Calculated properties

## ordered Hg₀.₅Cd₀.₅Te₀.₅Se₀.₅ (space group R3m, no. 160)
r2SCAN+rVV10 results
remark: may be too low, without LO-TO splitting
high-frequency edge of the phonon DOS: 175 1/cm

## RuC4O4 (space group Ibam)
r2SCAN+rVV10 results
high-frequency edge of the phonon DOS: 2178 1/cm

## BaSnF₄ (barium tetrafluorostannate) (space group P4/nmm, no. 129)
r2SCAN+rVV10 results
high-frequency edge of the phonon DOS: 460 1/cm
highest zone-centre LO frequency: 460 1/cm
mean phonon frequency: 196 1/cm
Debye temperature from the mean phonon frequency: 375 K
largest gap in the phonon spectrum: 9 1/cm
ZPE: 36.4 meV per atom

## AuTiF₆ (space group P-1, no. 2)
r2SCAN+U+rVV10 results
high-frequency edge of the phonon DOS: 748 1/cm
highest zone-centre LO frequency: 748 1/cm
mean phonon frequency: 274 1/cm
Debye temperature from the mean phonon frequency: 525 K
largest gap in the phonon spectrum: 0 1/cm
ZPE: 50.9 meV per atom

## Ag₂CoCr₂S₆ (space group C2/m, no. 12)
r2SCAN meta-GGA results
remark: may be too low, without LO-TO splitting
high-frequency edge of the phonon DOS: 401 1/cm

## antifluorite potassium telluride
r2SCAN+rVV10 results
high-frequency edge of the phonon DOS: 144 1/cm
highest zone-centre LO frequency: 144 1/cm
mean phonon frequency: 92 1/cm
Debye temperature from the mean phonon frequency: 177 K
largest gap in the phonon spectrum: 0 1/cm
ZPE: 17.2 meV per atom

## Ni₂NbAl (space group Fm-3m, no. 225)
r2SCAN meta-GGA results
high-frequency edge of the phonon DOS: 329 1/cm
mean phonon frequency: 177 1/cm
Debye temperature from the mean phonon frequency: 339 K
largest gap in the phonon spectrum: 84 1/cm
ZPE: 32.8 meV per atom
c_v at 298 K: 0.391 kJ/(kg K)
observed: Debye temperature = 300 K (calorimetric, low-temperature specific heat)

## CsVN2 (space group Fd-3m)
r2SCAN meta-GGA results
high-frequency edge of the phonon DOS: 1036 1/cm
mean phonon frequency: 331 1/cm
Debye temperature from the mean phonon frequency: 634 K
largest gap in the phonon spectrum: 210 1/cm
ZPE: 61.5 meV per atom
c_v at 298 K: 0.370 kJ/(kg K)

## Mg6CoMnO8 (space group P4/mmm)
r2SCAN+U results
high-frequency edge of the phonon DOS: 654 1/cm
highest zone-centre LO frequency: 652 1/cm
mean phonon frequency: 365 1/cm
Debye temperature from the mean phonon frequency: 701 K
largest gap in the phonon spectrum: 11 1/cm
ZPE: 67.9 meV per atom

## HfTiSi2O8 (space group I-4m2)
r2SCAN meta-GGA results
high-frequency edge of the phonon DOS: 1138 1/cm
highest zone-centre LO frequency: 1129 1/cm
mean phonon frequency: 477 1/cm
Debye temperature from the mean phonon frequency: 915 K
largest gap in the phonon spectrum: 178 1/cm
ZPE: 88.7 meV per atom

## CaMn(SeO₄)₂ (space group I-4m2, no. 119)
r2SCAN+U results
high-frequency edge of the phonon DOS: 959 1/cm
highest zone-centre LO frequency: 958 1/cm
mean phonon frequency: 381 1/cm
Debye temperature from the mean phonon frequency: 730 K
largest gap in the phonon spectrum: 331 1/cm
ZPE: 70.8 meV per atom

## Mg₃P₂ (magnesium phosphide) (space group P4₂/nmc, no. 137)
r2SCAN meta-GGA results
high-frequency edge of the phonon DOS: 418 1/cm
highest zone-centre LO frequency: 418 1/cm
mean phonon frequency: 244 1/cm
Debye temperature from the mean phonon frequency: 469 K
largest gap in the phonon spectrum: 0 1/cm
ZPE: 45.5 meV per atom